Calculated properties

Formula; Space group; Method; Result; experiment
Ge₄La₂PdPt₃; P4̄m2; DFT-r2SCAN; "elastic constant C11 207 GPa; elastic constant C12 72.8 GPa; elastic constant C13 114 GPa; elastic constant C33 187 GPa; elastic constant C44 51.0 GPa; elastic constant C66 27.3 GPa"; -
KO₂₄P₇V₄; P1̄; r²SCAN+U; atomic volume 12 Å3/atom; volume 12.15 Å³/atom (diffraction)
Br₄S₂Tl₂U; C2/m; r²SCAN shifted to the HSE06 gap + spin-orbit coupling; "RI (long-wavelength limit) 2.27; ε_∞ 5.17; index of refraction at 589 nm 2.47; double refraction at long wavelengths 0.203; Δn(589 nm) 0.251; photon energy at which the direct absorption coefficient reaches 1 μm⁻¹ 2.33 eV"; -
BaCoNiAs2; I-4m2; DFT (LDA); "N(E) within ~0.2 eV of E_F 1.018 states/eV per atom; spin polarisation near the Fermi level -13.65 %; maximum local spin moment 0.389 Bohr magnetons"; -